CCuInTbY (Pmmm, orthorhombic), (3+3) SL by DFT (PBEsol) -> cell volume per atom 19.0 A^3/atom
thulium oxyiodide (TmOI) (P4/nmm, tetragonal) by r2SCAN+D4 -> ΔHf -3.08 eV/atom
Hf3ZrAg2 (P4mm) by r2SCAN meta-GGA -> elastic constant C11 191 GPa, elastic constant C12 62.1 GPa, elastic constant C13 97.7 GPa, elastic constant C33 152 GPa, elastic constant C44 73.4 GPa, elastic constant C66 45.6 GPa
CdO8PuTe2 (C2/m, monoclinic) by r2SCAN+rVV10 -> effective mass of holes in the b direction 4.5 mₑ, m*h (31° off [101]) 7.7 mₑ, m*h (18° off [10−1]) 16 mₑ
Ba3In2O5Te (P4/mmm, tetragonal), conduction electrons by r2SCAN + SOC (remark: The undoped crystal's own electrons and holes change the coefficient by 10 μV/K or more up to 10¹⁹ per cm³ at 300 K, up to 10¹⁹ at 600 K and up to 10¹⁹ at 900 K, and the second set's often at heavier doping and lower temperature too. Those values hang on the gap, and on giving electrons and holes the same relaxation time. r2SCAN usually makes a gap too narrow. HSE06 gives these bands a gap of 0.42 eV) -> thermoelectric power (TEP) at room temperature with doping of 1e+18 per cubic centimetre -74 uV/K, thermoelectric power (TEP) at room temperature with doping of 1e+19 per cubic centimetre -106 uV/K, thermoelectric power (TEP) at room temperature with doping of 1e+20 per cubic centimetre -34 uV/K
Ca2Ga4SiZn3 (C222, orthorhombic), Al atom occupying a Ga lattice site (site 3 of 3), 1 in every 12 substituted by r2SCAN meta-GGA -> substitution energy 0.30 eV
CuO8P2Pb2 (C2/m, monoclinic) by r2SCAN meta-GGA -> cell volume per atom 14.7 A^3/atom
K2NiO2 (I4/mmm, tetragonal) by DFT (PBEsol) -> cell volume per atom 19.4 A^3/atom; vs experiment: volume = 20.06 Å³/atom (diffraction)
Ni2O5Si (P-1, triclinic) by r2SCAN+U (remark: the magnetic order is undecided) -> maximum local moment m_max 1.29 μB, Js 0.26 T, abs((N_↑ − N_↓)/(N_↑ + N_↓)) at EF 100 %, ferromagnetic stabilization energy relative to the lowest competing magnetic order 1 meV per magnetic atom
CrMn3Mo2 (R-3m, rhombohedral), (0001) biaxial strain, ε = +1% by HSE06 hybrid DFT -> lowest optical-branch frequency at the BZ center (negative for an imaginary mode) 138.6 cm-1
In2Ni9Sn (P4/mmm, tetragonal) by r2SCAN + SOC -> spin magnetization 0.16 T
ClF4Ge2 (P1, triclinic) by r2SCAN meta-GGA -> cell volume per atom 18.8 A^3/atom
NiPt7 (Fm-3m, cubic) by HSE06 hybrid DFT -> lowest optical-branch frequency at the BZ center (negative for an imaginary mode) 77.21 cm-1
In3Ti5 (Cmmm, orthorhombic) by r2SCAN meta-GGA -> lowest optical-branch frequency at the BZ center (negative for an imaginary mode) 91.04 cm-1
Ca2Fe(BO3)2 (P-1) by r2SCAN+U -> shear modulus 38.3 GPa, modulus of elasticity in tension 103 GPa, Poisson's ratio (μ) 0.35, density 3.61 g cm⁻³, K 109 GPa, universal anisotropy index A^U 3.1
La3PS2 (P-3m1, trigonal) by r2SCAN+rVV10 -> average net Bader charge per La atom 1.63 e, average net Bader charge per P atom -1.82 e, average net Bader charge per S atom -1.53 e
CuGe2V (P4/nmm, tetragonal) by r2SCAN meta-GGA -> average interband dielectric loss factor ε″ over the 800–2500 nm band 29
Y2PdSi (Amm2) by r2SCAN meta-GGA -> worst-axis ρ0λ 70.8 ×10⁻¹⁶ Ω m²
CuS4Sc6 (Cmcm, orthorhombic) by r2SCAN meta-GGA -> ΔHf -1.60 eV/atom
ordered SrSe0.25S0.75 (C2/m, monoclinic), Se-on-S antisite, defect at 2d (0, 0.5, 0.5), synthesis conditions under which it forms most readily by r2SCAN+rVV10 with HSE06 band edges -> defect formation energy with EF halfway between the VBM and CBM 0.01 eV
SrAuGa2Al (Imm2) by r2SCAN meta-GGA -> imaginary dielectric function ε2 (interband only) at 3 eV 14, imaginary dielectric function ε2 (interband only) at 5 eV 5.2
S6SbY3 (Cmc2_1, orthorhombic) by r2SCAN meta-GGA -> electric field gradient (EFG) Vzz at antimony nuclei -8.48 ×10²¹ V/m², η of the EFG at Sb 0.22, Sb quadrupolar coupling constant CQ (absolute value) 111 MHz, highest Sb NQR frequency 33.1 MHz
Cd6SeTe5 (P-4m2, tetragonal), cell parameters taken from Hg6SeTe5 by TASK -> theoretical energy gap 1.90 eV
CoLaO6Te (P312, trigonal) by r2SCAN+U -> average net Bader charge per La atom 2.32 e, average net Bader charge per Co atom 1.54 e, average net Bader charge per Te atom 3.41 e, average net Bader charge per O atom -1.21 e